Simulation summary

According to DFT-r2SCAN, FeSi-type PdGa has a theoretical band gap of 0.00 eV.
At the DFT-HSE06 level, C33H24N4 in P1 shows a theoretical band gap of 2.74 eV.
At the DFT-HSE06 level, the silver zirconium selenide AgZr2Se4 in Fd-3m shows a theoretical band gap of 0.00 eV.
At the DFT-HSE06 level, Sr2K2NiO2S2 in I4/mmm (on the lattice of Sr2K2NiO2Se2) (remark: doubtful) shows a theoretical band gap of 1.57 eV.
According to DFT-r2SCAN, the strontium gallium germanide Sr8Ga2Ge in C2/m has a theoretical band gap of 0.00 eV.
According to DFT-HSE06, the strontium gold scandium sulfide SrAuScS3 in P2_1/m has a theoretical band gap of 0.00 eV.
At the DFT-HSE06 level, C16H18N4O2 in P-1 shows a theoretical band gap of 4.65 eV.
At the DFT-HSE06 level, Na3CaEu2BiSb2 in Amm2 shows a theoretical band gap of 1.14 eV.
According to DFT-r2SCAN, Ca4Zn in I4/mmm has a theoretical band gap of 0.00 eV.
At the r2SCAN+rVV10 level, blue gold (AuIn2) shows a theoretical band gap of 0.00 eV. Measurements on AuIn2 (Fm-3m) find a band gap of 0 eV (a metal, no gap).
At the DFT-r2SCAN level, NaSrCoH6 in F-43m shows a theoretical band gap of 2.51 eV.
According to DFT-HSE06, Si4GeSn3 in Cm (remark: doubtful) has a theoretical band gap of 0.32 eV.